DFT-LDA gives C16 Zr2Ni (space group I4/mcm) (on the lattice of Zr2Si) a theoretical VBM–CBM gap of 0.0 eV. In the lab, unstrained Zr2Ni (I4/mcm) shows a band gap of 0 eV (a metal, no gap).
hybrid DFT (HSE06) predicts that KRa₂Nb₃O₁₀ (space group #36) has a volume of 15 Å³/atom.